First-principles data

Sc$_2$Rh$_4$Pt$_2$B (space group I4/mmm) was studied in DFT (r2SCAN), where its real permittivity ε′ at 633 nm equals 13 and its Im(ε) at 633 nm equals 27.
Within DFT (r2SCAN), Y$_2$Ni$_2$Sn (space group Immm) is found to have a D(E$_F$) of 0.67 per eV per atom.
Within DFT (r2SCAN), antifluorite Li2Te (space group Fm-3m) (-1.5% biaxial strain in the (001) plane, other dimensions held) is found to have a strain energy per atom of 2.152 meV atom⁻¹ and an average in-plane stress (tensile positive) of -1.029 GPa.
MoNiGe (space group P$\bar{6}$m2) was studied in SCAN+rVV10, where its density of electronic states g(E) within roughly 0.2 eV on either side of the Fermi level equals 0.961 states/eV per atom and its mean Fermi speed equals 2.648 10⁵ m/s.
TiCuZn$_6$ (space group Amm2) was studied in DFT (r2SCAN), where its Ti-3d N(E$_F$) per eV per Ti atom equals 1.52, its Cu-3d N(E$_F$) per eV per Cu atom equals 0.090 and its Zn-3d N(E$_F$) per eV per Zn atom equals 0.010.
Within DFT (r2SCAN), AgAlSe$_2$ (silver aluminium selenide) (space group P$\bar{4}$m2) ((001) biaxial strain, ε = -0.75%) is found to have a cell volume per atom of 24.4 Å³ per atom. In the lab, unstrained AgAlSe2 (I-42d) shows a volume of 23.83 Å³/atom (diffraction).
CaBa$_4$Se$_3$S$_2$ (space group Cm) (in the CaPb$_4$Se$_3$S$_2$ lattice) was studied in DFT (r2SCAN), where its avg. NN distance r$_{NN}$ equals 2.892 Å and its average distance from the Ba site to its 6 nearest neighbors equals 3.067 Å.
Within r²SCAN+rVV10, C$_4$H$_{14}$CaN$_2$O$_7$ (space group P$\bar{1}$) is found to have a C$_{11}$ of 37.7 GPa, a C$_{12}$ of 9.4 GPa, a C$_{13}$ of 11.6 GPa, a C$_{22}$ of 30.0 GPa, a C$_{23}$ of 17.3 GPa and a C$_{33}$ of 30.2 GPa.